First-principles data

Task: estimate the r²SCAN+rVV10 result for InRhF6 [C2/m] (300 K).
Answer: median speed (heat carriers along the worst direction) 1.8 km/s and median lifetime (heat carriers along the worst direction) 5.1 ps

Q: What does HSE06 give for BaNiF4 [Cmc21]?
A: The electronic permittivity is 2.39, the refractive index is 1.55, the birefringence is 0.040, the reflectance below the gap is 0.046 and the electronic polarisability is 6.61 Å³ per formula unit.

Q: What does r2SCAN give for SrMg11Rh [C2/m]?
A: The resistivity times mean free path along worst axis is 20.1 ×10⁻¹⁶ Ω m².

Task: estimate the r²SCAN+rVV10 result for BaAlSbSe4 [P2_1/m] (remark: has imaginary modes; without LO-TO splitting).
Answer: top optical phonon 408 cm⁻¹

Q: What does r2SCAN give for ordered Sr0.5Ca2.5Zn2 [P4/mmm]?
A: The permittivity at 633 nm (ε1) is -6.8 and the permittivity at 633 nm (ε2) is 6.2.

Q: What does HSE06 give for NbCo2Ti [Fm-3m]?
A: The lowest optical phonon at the zone centre (negative if imaginary) is 209.7 cm⁻¹.

Q: What does rVV10 give for CdAt2 [R-3m] (at 0.5 gigapascals)?
A: The lowest optical phonon at the zone centre (negative if imaginary) is 36.94 cm⁻¹.

Q: What does r²SCAN+rVV10 give for KGdSiSe4 [P2_1]?
A: The mean Bader basin volume (K) is 22.0 Å³, the mean Bader basin volume (Gd) is 17.7 Å³, the mean Bader basin volume (Si) is 7.7 Å³ and the mean Bader basin volume (Se) is 36.5 Å³.

Q: What does r2SCAN give for BaCaPtSi3 [Fmmm]?
A: The unscreened plasma energy of free electrons is 2.80 eV, the least unscreened plasma energy over polarisations is 1.56 eV, the lowest plasmon is 12.30 eV, the sunlight absorbed by an opaque piece is 56 %, the daylight through a 10 nm film is 42 % and the width of hyperbolic range is 0.00 eV.

Q: What does HSE06 give for ordered GeSe0.5Te0.5 [Cm] (under biaxial strain of +3% in the (001) plane)?
A: The computed band gap is 0.54 eV.

Task: estimate the r2SCAN result for Sr2V2O7 [P-1] (at 600 K).
Answer: cubic forces at classical thermal displacements percent of harmonic 21, four phonon percent of heat carrying phonons scattering 26 and tunnelling percent of conductivity 46

Q: What does r²SCAN+rVV10 give for CsYbS2 [P63/mmc]?
A: The mean phonon frequency (Cs) is 68 cm-1, the mean phonon frequency (Yb) is 101 cm-1 and the mean phonon frequency (S) is 213 cm-1.

Task: estimate the r²SCAN+rVV10 result for LaOI [P4/nmm] (at 300 K).
Answer: lattice thermal conductivity (a) 8.5 W/(m K), lattice thermal conductivity (b) 8.5 W/(m K) and lattice thermal conductivity (c) 1.1 W/(m K)

Q: What does HSE06 give for NaFe(PO4)F [C2/c]?
A: The computed band gap is 3.67 eV.

Q: What does HSE06 give for a substitutional S atom next to a substitutional As atom in Si?
A: The net spin moment (charge +1) is 0 μB and the net spin moment (charge 0) is 1 μB.

Task: estimate the r²SCAN+rVV10 result for a zirconium nitride iodide/In2Se3-oct van der Waals heterostructure (remark: unreliable, as it has next to no gap).
Answer: binding energy 14.23 meV/Å² and spacing 3.638 Å

Task: estimate the r2SCAN result for Cu2SiS3 [Imm2].
Answer: static permittivity 10.6

Task: estimate the r2SCAN result for Y4RhAu3 [P4/mmm].
Answer: reflectance (450 nm) 31 %, reflectance (550 nm) 37 %, reflectance (633 nm) 53 % and reflectance (650 nm) 56 %

Task: estimate the r²SCAN+rVV10 with HSE06 band edges result for SrGa4O7(100) deposited on magnesium germanium arsenide (001).
Answer: valence offset (film less substrate) -3.03 eV and conduction offset (film less substrate) -0.167 eV

Q: What does LDA give for Sr3GeO [Pnma] (at 2 gigapascals)?
A: The volume is 23.5 Å³ per atom.
In the lab, Sr3GeO (Pnma) at ambient pressure shows a volume of 25.73 Å³/atom (diffraction).

Task: estimate the r²SCAN+rVV10 result for Ge2ON2(100)/indium fluoride (01-12).
Answer: shortest distance across 1.79 Å and interface dipole 0.906 eV

Q: What does r²SCAN+rVV10 give for TcCl4 [Pbca] (300 K)?
A: The median speed (heat carriers along the worst direction) is 1.1 km/s and the median lifetime (heat carriers along the worst direction) is 12 ps.

Q: What does r2SCAN give for LaAgSn2 [Cmcm]?
A: The mean interband ε2 from 800 to 2500 nm is 37.

Task: estimate the r²SCAN+SOC result for holes in Cu2HgSiSeS3 [Cm] (remark: The undoped crystal's own electrons and holes change the coefficient by 10 μV/K or more up to 10¹⁸ per cm³ at 600 K and up to 10¹⁹ at 900 K, and the second set's often at heavier doping and lower temperature too. Those values, of which some even have their sign reversed, hang on the gap, and on giving electrons and holes the same relaxation time. r2SCAN usually makes a gap too narrow. HSE06 gives these bands a gap of 1.39 eV).
Answer: highest power factor over relaxation time (300 K) 27 ×10¹⁰ W/(m K² s), highest power factor over relaxation time (600 K) 63 ×10¹⁰ W/(m K² s) and highest power factor over relaxation time (900 K) 80 ×10¹⁰ W/(m K² s)

Q: What does r²SCAN+SOC give for mobile electrons in SrGeOSe2 [P2_12_12_1]?
A: The Seebeck coefficient at 600 K (doping 1e+18 per cm³) is -466 μV/K, the Seebeck coefficient at 600 K (doping 1e+19 per cm³) is -273 μV/K, the Seebeck coefficient at 600 K (doping 1e+20 per cm³) is -118 μV/K and the Seebeck coefficient at 600 K (doping 1e+21 per cm³) is -79 μV/K.

Q: What does r²SCAN+rVV10 give for Na2SbAsTe4 [P2/m]?
A: The energy of formation is -0.46 eV per atom.

Task: estimate the r²SCAN+rVV10 with HSE06 band edges result for Li on Sr's site in Sr3Al2As4 [C2/c] (site 4e at 0 0.1 0.25, in the growth that favours it most) (remark: further charges may be stable).
Answer: formation energy with Fermi level at valence band top (charge +1) 0.96 eV and formation energy with Fermi level at valence band top (charge -1) 1.11 eV

Task: estimate the r²SCAN+rVV10 result for KCuTe3 [P2_1/m].
Answer: density 4.83 g/cm³, energy above competing phases 175 meV/atom, cohesive energy 2.80 eV/atom and states at Fermi level 0.28 per eV per atom

Q: What does r²SCAN+rVV10 give for the (0001) Sr5Bi3 surface [P6_3/mcm] (outermost layer a half layer of Sr, subsurface Sr3Bi3)?
A: The work function is 2.02 eV.

Task: estimate the PBEsol+DMFT result for Fe4Pd4Ni5 [I4/m].
Answer: largest lasting moment of a d shell in the paramagnet 2.694 μB and largest instantaneous moment of a d shell 2.866 μB

Task: estimate the r2SCAN result for the (101) surface of Y3Ni4B4C3 [I4/mmm] (ending in half a plane of Y over Ni, B, C and Y).
Answer: surface energy 2.25 J/m²

Task: estimate the r2SCAN result for Fe5CoGa2 [Pbam].
Answer: shear modulus 71 GPa and Young's modulus 186 GPa